Task: estimate the r²SCAN+rVV10, against HSE06's band edges result for interstitial H in cotunnite-type lead dibromide (space group Pnma, #62).
Answer: energy separation between the deepest defect level and the nearest band edge 1.66 eV, donor ionization energy 1.66 eV and H_i acceptor level above the VBM 2.40 eV

Q: What does SevenNet-l3i5 (machine-learned potential) give for TaNbN (space group P3m1) (remark: without LO-TO splitting)?
A: The maximum zone-center phonon frequency (no LO-TO splitting) is 603 1/cm.

Q: What does DFT-PBEsol give for α-cristobalite GeO2 (space group P41212) (remark: doubtful)?
A: The cell volume per atom is 14.9 Å³/atom.
Experiment gives GeO2 (P42/mnm) a volume of 9.23 Å³/atom (diffraction).

Task: estimate the DFT-PBEsol result for the (111) facet of cubic NbCd3 (space group Pm-3m, #221) (film thickness 4.9 Å).
Answer: density of states N(E) averaged over approximately E_F ± 0.2 eV 1.075 states/eV per atom

Q: What does DFT-PBEsol give for tetragonal In2AlAs3 (space group I-4m2, #119)?
A: The crystal density is 5.064 g/cm3, the mean nearest-neighbour (NN) spacing is 2.553 Å, the unit-cell parameter a is 4.209 Å, the c-axis lattice parameter is 17.82 Å and the ⟨d⟩ from the As site to its 4 NNs is 2.577 Å.

Q: What does r²SCANh give for cubic Ba2LuSbO6 (space group Fm-3m, #225)?
A: The formation energy per atom is -2.96 eV/atom.

Q: What does r²SCAN+rVV10, Reuss's bound at 300 K give for tetragonal LiAgTe (space group P4/nmm, #129)?
A: The r2SCAN+rVV10 bulk modulus (Reuss average) at 300 K is 33.1 GPa.

Task: estimate the PET-OMAD-S (machine-learned potential) result for tetragonal BaSrCl4 (space group P4/mmm, #123).
Answer: cell volume per atom 29.6 Å³/atom

Task: estimate the r²SCAN+rVV10 result for Rb2GeCl6 (space group Fm-3m).
Answer: crystal density 3.20 g/cm3, formation energy with respect to competing phases -52 meV/atom and atomization energy per atom 3.22 eV/atom

Task: estimate the DFT-PBE result for orthorhombic RhAsO (space group Pca21, #29).
Answer: formation energy per atom -0.80 eV/atom

Task: estimate the DFT-r2SCAN result for tetragonal RbGdF4 (space group P4/mmm, #123) (remark: the magnetic order is undecided).
Answer: max. atomic moment 6.89 Bohr magnetons, net magnetization 0.81 T and E(lowest non-FM order) − E(FM) 0.0 meV per magnetic atom

Q: What does DFT-r2SCAN give for triclinic NaOsO3 (space group P-1, #2)?
A: The crystal density is 7.24 g/cm3 and the atomization energy per atom is 4.94 eV/atom.

Task: estimate the DFT-r2SCAN result for trigonal LaLuAg2Pb2 (space group P3m1, #156).
Answer: crystal density 10.14 g/cm3, formation energy with respect to competing phases 1 meV/atom, atomization energy per atom 3.77 eV/atom and total density of states (TDOS) at E_F 0.13 per eV per atom

Q: What does PET-OMat-S+D3(BJ) (machine-learned potential) give for tetragonal GaAl2P2As (space group I-4m2, #119)?
A: The polycrystalline shear modulus in the Voigt-Reuss-Hill approximation is 45.05 GPa, the isotropic Young's modulus in the Voigt–Reuss–Hill (VRH) scheme is 113.9 GPa, the elastic tensor component C11 is 150.4 GPa, the elastic tensor component C12 is 31.06 GPa, the elastic tensor component C13 is 60.32 GPa and the elastic tensor component C33 is 121.4 GPa.

Task: estimate the DFT-r2SCAN result for trigonal Li7B2 (space group P-3m1, #164).
Answer: formation energy per atom -0.08 eV/atom

Task: estimate the mBJ result for Na2HgSe2 (space group I4/mmm).
Answer: effective mass of electrons 0.43 m_e